Calculated properties

| Formula | Symmetry | System | Theory | Remark | Result | experimental value |
|---|---|---|---|---|---|---|
| Mg3Sn2O7 | Cmc2_1 | p-type conduction | HSE06 + spin-orbit coupling | The holes are so heavy that they may hop rather than move in bands, which the calculation assumes | highest power factor over relaxation time (600 K) 19 ×10¹⁰ W/(m K² s); highest power factor over relaxation time (900 K) 18 ×10¹⁰ W/(m K² s) | - |
| MgTe2O5 | Pbcn | - | r2SCAN shifted to the HSE06 gap | - | refractive index at long wavelengths 2.05; electronic permittivity 4.21; refractive index at 589 nm 2.12; birefringence at long wavelengths 0.073; birefringence at 589 nm 0.092; Abbe number 20 | - |
| perovskite RbUO3 | - | - | r2SCAN+U | - | density 7.57 g/cm³; energy above competing phases -60 meV/atom | - |
| RbLiSeCl6 | P312 | - | r2SCAN+rVV10 | - | field gradient Vzz (Rb) -3.49 ×10²¹ V/m²; field gradient's asymmetry (Rb) 0.00; quadrupole coupling size (Rb) 11.3 MHz; highest NQR line (Rb) 5.63 MHz; field gradient Vzz (Li) 0.013 ×10²¹ V/m²; field gradient's asymmetry (Li) 0.00 | - |
| MgRhIr2 | Imma | - | r²SCAN | - | nearest neighbours (Mg–Ir) 2.72 Å; nearest neighbours (Mg–Rh) 2.72 Å; nearest neighbours (Rh–Ir) 2.72 Å | - |
| KNa4Cl5 | R-3m | - | r²SCAN | - | nearest neighbours (Na–Cl) 2.82 Å; nearest neighbours (K–Cl) 3.07 Å | - |
| Ca3Mg2Al | Cmmm | - | r²SCAN | - | volume 29 Å³ per atom | - |
| LaNi4Al | Cmmm | - | LAK | - | density of states within about 0.2 eV of the Fermi level 0.460 states/eV per atom | - |
| BaCoRhAs2 | I-4m2 | - | r²SCAN | - | volume 20 Å³ per atom | - |
| In5Se | C2/m | - | r²SCAN | - | theoretical band gap 0.0 eV | - |
| LaPdHg | P-62m | - | r²SCAN | - | density of states within about 0.2 eV of the Fermi level 0.684 states/eV per atom | - |
| Y2SeS2 | Pnma | - | r2SCAN+rVV10 | - | formation energy -2.3 eV per atom | - |
| InAl3N4 | Cm | antisite nitrogen on the indium sublattice (N_In) | r2SCAN with HSE06 band edges | - | unpaired electrons (charge +2) 0.00; unpaired electrons (charge +1) 1; unpaired electrons (charge 0) 0.00; unpaired electrons (charge -1) 1 | - |
| RbLiZnO2 | I-4m2 | - | GGA-PBEsol | - | lowest optical phonon at the zone centre (negative if imaginary) 49.44 cm⁻¹ | - |
| YWB4 | Pbam | - | r²SCAN | - | density 8.25 g/cm³; energy above competing phases -44 meV/atom; cohesive energy 6.78 eV/atom | - |
| KScSe4 | P4/nbm | - | HSE | - | theoretical band gap 0.9 eV | - |
| Rb2SnBi | Pbcm | - | r2SCAN+rVV10 | - | mean Bader charge (Rb) 0.71 e; mean Bader charge (Sn) -0.34 e; mean Bader charge (Bi) -1.08 e | - |
| CaMgTeSe (12-32) surface | R3m | - | r2SCAN+rVV10 | - | surface energy 0.6 J/m² | - |
| PtS2 | R-3m | p-type conduction | HSE06 + spin-orbit coupling | - | Seebeck coefficient at 900 K (doping 1e+18 per cm³) 790 μV/K; Seebeck coefficient at 900 K (doping 1e+19 per cm³) 592 μV/K; Seebeck coefficient at 900 K (doping 1e+20 per cm³) 393 μV/K; Seebeck coefficient at 900 K (doping 1e+21 per cm³) 196 μV/K | - |
| MgHgZn2Te4 | P3m1 | neutral zinc vacancy defect (Vac_Zn) (site 1 of 2), 32-atom cell | r²SCAN | - | theoretical widest gap near the Fermi level 1.139 eV; theoretical gap between filled and empty levels 0.000 eV | - |
| Sr2Sb | I4/mmm | - | HSEsol | - | volume 36 Å³ per atom | volume = 36.29 Å³/atom (diffraction) |
| orthorhombic Sc2Te3(001)/cubic PbS(110) | - | - | r2SCAN+rVV10 | - | work of separation 1.06 J/m²; shortest distance across 2.57 Å | - |
| SrY5Se6 | C2/m | - | r2SCAN+rVV10 | - | plasma frequency 4.55 eV; rms Fermi velocity 6.63 ×10⁵ m/s; resistivity times mean free path 16.9 ×10⁻¹⁶ Ω m²; lowest plasma frequency 4.07 eV; highest plasma frequency 5.01 eV; resistivity times mean free path along best axis 14.3 ×10⁻¹⁶ Ω m² | - |
| C4H5N2O3P | P2_1/c | at 4 GPa | rVV10 | doubtful | hole mass (harmonic mean over directions) 2.469 m_e | - |
| 1T-HfS2 | P-3m1 | - | HSE06+D3 | - | net magnetic moment 0.0 μB per atom | - |
| Nd2CdO2Se2 | P4_2/nmc | - | r2SCAN with independent particles and HSE06's gap, at long wavelengths | - | long-wave birefringence by independent particles 0.042; long-wave refractive index by independent particles 2.40 | - |
| MnGe | P6/mmm | - | GGA-PBEsol | - | lowest optical phonon at the zone centre (negative if imaginary) 138.7 cm⁻¹ | - |
| MgCdSnS3 | P3m1 | +1% biaxial strain in the (11-20) plane | r²SCAN | - | lowest optical phonon at the zone centre (negative if imaginary) 48.55 cm⁻¹ | - |
| hexagonal Sc3In (10-11) surface | P6_3/mmc | - | r²SCAN | - | surface energy 1.4 J/m² | - |
| BiCdIrO6 | P-31c | - | r²SCAN | - | formation energy -1.0 eV per atom | - |
| YBiO4 (001) surface | P2/c | 8.2 Å film | r2SCAN+D3(BJ) | - | surface ionization energy 7.6 eV | - |
| TiFe4Au | F-43m | substitutional scandium impurity at the titanium site (Sc_Ti), 1 in 4 | LDA | doubtful | density of states within about 0.4 eV of the Fermi level 1.088 states/eV per atom; spin polarisation near the Fermi level -27.76 %; net spin moment of the cell 29.26 μB; largest spin moment on one atom 1.945 μB | - |